- Na4AuBr3 (Cmmm): vdW-DF-cx minimum optical phonon frequency ω_min at the Γ point (imaginary modes negative) 30.59 cm-1
- TaMn2 (P63/mmc): r2SCAN+rVV10 average volume per atom 14.0 Å³/atom; vs measured: volume 13.26 Å³/atom (diffraction)
- trigonal K2Sn2Si2O7 (#164): r2SCAN meta-GGA convex hull distance ΔE_hull 0.0 meV/atom, crystal binding energy relative to isolated atoms 5.28 eV atom⁻¹, mass density 3.95 g/cm³, formation energy per atom including spin-orbit coupling -2.398 eV atom⁻¹
- C7H6CuMo2N4O7 (P-1), (102) surface, ending in O (out of OH) over O, O, H (out of OH) and MoC3OH3, from the bulk band edges: HSE06 hybrid DFT CBM depth below vacuum 4.64 eV
- MoW6Al (R-3m): DFT (PBEsol) bulk elastic modulus 285 GPa
- tetragonal NaMgSb (#129), conduction-band electrons: r2SCAN with spin–orbit coupling Seebeck coefficient S at T = 300 K and doping concentration 1e+18 cm⁻³ -503 μV/K, Seebeck coefficient S at T = 300 K and doping concentration 1e+19 cm⁻³ -307 μV/K, Seebeck coefficient S at T = 300 K and doping concentration 1e+20 cm⁻³ -131 μV/K, Seebeck coefficient S at T = 300 K and doping concentration 1e+21 cm⁻³ -37 μV/K
- Ca2Pd2Cu (Immm), neutral Pd-on-Cu antisite, 30-atom cell, from the pure elements: r2SCAN+SOC (remark: doubtful: it includes the strain energy of another functional's geometry) formation energy -0.55 eV
- orthorhombic ZrNbCN (#25), O_{N} (next to 4 Nb and 2 Zr), 1-in-8 replacement: r2SCAN meta-GGA average DOS within approximately ±0.4 eV of the Fermi level 0.277 states/eV per atom
- triclinic BaPb3Co5Mn3F24 (#1), (100)-oriented surface: r2SCAN meta-GGA (remark: may be polar) surface energy γ 0.46 J/m^2
- tetragonal titanium(IV) sulfide (#136), under an applied pressure of 6 GPa: optB86b-vdW minimum optical phonon frequency ω_min at the Γ point (imaginary modes negative) -42.10 cm-1
- monoclinic Fe5Pd5Pt2 (#12): r2SCAN meta-GGA Fe–Fe nearest-neighbor distance 2.46 Å, nearest-neighbour Fe–Pt distance 2.51 Å, nearest-neighbour Fe–Pd distance 2.57 Å
- Sc2IO6 (P42/mnm): r2SCAN meta-GGA formation energy -2.20 eV atom⁻¹
- glassy Si–C–N (45 at.% Si, 25 at.% C and 30 at.% N, mass density 2.381 g cm⁻³): r2SCAN+rVV10 (remark: a learned potential made the glass) harmonic specific heat at 100 K 0.177 kJ/(kg K), harmonic specific heat at 150 K 0.346 kJ/(kg K), harmonic specific heat at 200 K 0.504 kJ/(kg K), harmonic specific heat at 250 K 0.639 kJ/(kg K), harmonic specific heat at 300 K 0.749 kJ/(kg K), harmonic specific heat at 400 K 0.907 kJ/(kg K)
- Sn7GeO16 (Immm), Ge vacancy: r2SCAN with HSE06 band edges relaxation energy E_rel (electron capture, initial charge +1) 0.60 eV, average vibrational quantum for electron capture by a centre of charge +1 65 meV, lower-bound Huang-Rhys factor for capture of an electron by the defect with charge +1 9.3
- orthorhombic ScCuBe4 (#65): DFT (PBEsol) mass density 3.71 g/cm³, E_hull (compound itself excluded from the hull) -2 meV/atom, D(E_F) 0.36 per eV per atom
- rhombohedral MgCu9Sb2 (#166): r2SCAN meta-GGA formation energy 0.06 eV atom⁻¹
- Pnma Ni2Si(101) on Ia-3 Dy2O3(110): r2SCAN+rVV10 with HSE06 band edges (remark: this method failed a lab check: a barrier's change between two metals on one substrate; 4f levels left out) barrier height Φ_Bn 2.12 eV, barrier height Φ_Bp 3.37 eV
- monoclinic ordered ScMnSi0.75Ge0.25 (#6): BEEF-vdW average DOS within approximately ±0.4 eV of the Fermi level 0.972 states/eV per atom, spin polarization near E_F -17.60 %, maximum site-projected spin moment 2.812 Bohr magnetons
- orthorhombic GeRuO4 (#65), temperature: 300: r2SCAN meta-GGA (remark: without scattering by spins) lattice contribution to the thermal conductivity at 300 K, maximized over direction (Boltzmann equation, r2SCAN functional) 63.68 W/(m K), Tr(κ_L)/3 of the isotopically pure material at 300 K (BTE, r2SCAN functional) 49.75 W/(m K), phononic thermal conductivity κ_ph parallel to the crystallographic a axis at 300 K from the BTE at the r2SCAN level 38.07 W/(m K), κ_lat,b (300 K, BTE, r2SCAN) 39.37 W/(m K), c-axis lattice thermal conductivity at 300 K from the Boltzmann transport equation with r2SCAN 63.68 W/(m K)
- triclinic Li2CuW2O8 (#2), (12-2)-oriented surface, outermost layer O (out of LiO4), subsurface LiO4, CuW2, LiO3 (out of LiO4) and LiO4, from the bulk band edges: r2SCAN meta-GGA CBM depth below vacuum 6.36 eV
- monoclinic Ag11MnGeAs3Se16 (#8): r2SCAN+rVV10 mass density 5.89 g/cm³, E_hull (compound itself excluded from the hull) 55 meV/atom, crystal binding energy relative to isolated atoms 3.10 eV atom⁻¹
- tetragonal ordered Cu3In0.2Al0.8 (#123): r2SCAN meta-GGA 3d-projected local density of states at the Fermi level per eV per copper atom 0.075, 5s-projected local density of states at the Fermi level per eV per indium atom 0.058, 5p-projected local density of states at the Fermi level per eV per indium atom 0.41, 3p-projected local density of states at the Fermi level per eV per aluminum atom 0.42
- hexagonal LaPdAs (#194), (10-12)-oriented surface: DFT (PBEsol) surface energy γ 1.03 J/m^2
- ThPaSbN2 (I4mm): r2SCAN shifted to the HSE06 gap with spin–orbit coupling ordinary index n_o at 589 nm (E ⊥ c) 3.85, refractive index for 589 nm light polarised parallel to the c-axis 4.12